PET-OMAD-S (machine-learned potential) gives sudburyite (palladium antimonide) (under biaxial strain of +1% in the (0001) plane) a volume of 20 Å³/atom. In experiments on unstrained PdSb (P63/mmc), the volume is 20.10 Å³/atom (diffraction).
LDA predicts that AlB2P2As in I-4m2 ([001] axis strained uniaxially by +1%) has a volume of 15 Å³/atom.
PET-OMAD-S (machine-learned potential) gives MoAl2 in P4/mmm a volume of 19 Å³/atom.
PBE predicts that ordered Ga0.5Al0.5N in R3m has a volume of 11 Å³/atom.